When K2VMnH6 in Fm-3m is calculated with r²SCAN+rVV10, the calculated bandgap energy is 1.29 eV.

We ran HSE06 on K3TaSe2S2 in Fmm2 and found that its calculated bandgap energy is 3.14 eV.

We ran DD-r²SCANH with spin-orbit coupling on AuInSe2 in I-42m and found that its calculated bandgap energy is 2.58 eV.

We ran HSE06 on Mg2Si2PSb2As in C2 and found that its calculated bandgap energy is 1.30 eV.

Experimentally, CaTiO3 (Pnma) has a band gap of 3.2 eV (powder, 295 K, UV-vis absorption). When CaTiO3 in R-3 is calculated with HSE06, the calculated bandgap energy is 5.43 eV.

When ZnAl2Se4 (I-4) is measured, the band gap is 3.52 eV (13 K, optical energy gap). When zinc aluminum selenide in I-4 is calculated with HSE06, the calculated bandgap energy is 3.36 eV.

When CeCl2F4 in P2/m is calculated with r²SCAN+rVV10, the calculated bandgap energy is 0.00 eV.

When Hg4CdF10 in I4/m is calculated with HSE06, the calculated bandgap energy is 3.20 eV.

When Na2ZnGeS3Te in Cm (using the Ag2ZnGeS3Te cell parameters) is calculated with HSE06, the calculated bandgap energy is 1.94 eV.

We ran HSE06 on Cd4Hg2S3TeSe2 in Cm and found that its calculated bandgap energy is 0.72 eV.

We ran HSE06 on ScMo5 in C2/m (at 6 GPa) and found that its calculated bandgap energy is 0.00 eV.

We ran HSE06 on NaDyS2 in R-3m and found that its calculated bandgap energy is 0.00 eV.

When Cu4Ag3In3Sn2 in R3m is calculated with PBEsol, the calculated bandgap energy is 0.00 eV.

When Zr4VGa3 in I4/mcm is calculated with r2SCAN, the calculated bandgap energy is 0.00 eV.

When Sn5Ge3O8 in P4mm ((001)-plane biaxial strain: +1.2%) is calculated with HSE06@PBE, the calculated bandgap energy is 1.15 eV.

When RhSbSe3 in Pnma is calculated with HSE06, the calculated bandgap energy is 1.01 eV.

When Cu6FeGeS8 in F-43m is calculated with HSE06, the calculated bandgap energy is 0.00 eV.

We ran HSE06 on CuAl6Ge2 in P-62m and found that its calculated bandgap energy is 0.00 eV.

We ran rev-vdW-DF2 on ZrAu3 in Pmmn (+3% biaxial strain in the (010) plane) and found that its calculated bandgap energy is 0.00 eV.

When NaRuMo2O8 in C2/m is calculated with r²SCAN+U, the calculated bandgap energy is 0.45 eV.

We ran HSE06 on C20H30Li2N2O12 in P-1 and found that its calculated bandgap energy is 3.14 eV.

When NaMgBN2 in I-4m2 is calculated with HSE06, the calculated bandgap energy is 3.06 eV.

When SrY(BO3)2 in C2/c is calculated with HSE06, the calculated bandgap energy is 0.00 eV.

We ran HSE06 on ZnSnSeTe in Amm2 and found that its calculated bandgap energy is 0.00 eV.

Experimentally, ZrSe2 (1T, P-3m1) has a band gap of 1.1 eV. When zirconium diselenide in R-3m is calculated with HSE06, the calculated bandgap energy is 0.89 eV.

When the (10-11) facet of BaZn2Bi2 in P-3m1 (t_film = 10.8 Å) is calculated with HSE06, the calculated bandgap energy is 0.48 eV.

When α-tungsten hexachloride is calculated with r²SCANh, the calculated bandgap energy is 2.61 eV.

When BaSrMg4Ag6 in P6/mmm ((10-10)-plane biaxial strain: +1.5%) is calculated with HISS, the calculated bandgap energy is 0.00 eV.

We ran LC-ωPBE on K2LiAg3V2O8 in P-4 ((001)-plane biaxial strain: +2%) and found that its calculated bandgap energy is 8.37 eV.

We ran HSE06 on Ca2Au6Ge in Fm-3m and found that its calculated bandgap energy is 0.00 eV.

Experimentally, As2O3 (P21/c) has a band gap of 4.0 eV (monoclinic). We ran HSE06 on claudetite I (diarsenic trioxide) and found that its calculated bandgap energy is 3.97 eV.

When KSeAsS in Cc is calculated with GW (G0W0 from r²SCAN), the calculated bandgap energy is 2.80 eV.